Experimental results

Q: What unit cell volume has been measured for NH6SiBC2Cl2 (R3c, hexagonal axes, 234 atoms per cell, diffraction)?
A: 3202 Å³, or 13.68 Å³ per atom.